Calculated properties

Crystal & Space group & Case & experimental value & Functional & Volume [Å³ per atom] \\
\hline
ordered Cs2S0.5Te0.5 & R-3m & - & - & PBEsol0 & 49.7 \\
YbRu4B4 & I4_1/acd & - & - & r²SCAN & 11.5 \\
Mg3Ru2In5 & Pm & - & - & r²SCAN & 20.3 \\
IrMoO6 & P21/c & - & - & r²SCAN & 12.7 \\
TcMn2B & Cmcm & - & - & r²SCAN & 11.0 \\
LaYCu2O2Te2 & P4mm & - & - & MACE-MPA-0 (machine-learned potential) & 19.7 \\
ScNiCuAl & P-3m1 & - & - & HSE & 15.0 \\
B11 TiAu & - & -3% equibiaxial strain in (110) & unstrained TiAu (Pm-3m): volume 17.23 Å³/atom (diffraction) & GGA-PBEsol & 15.7 \\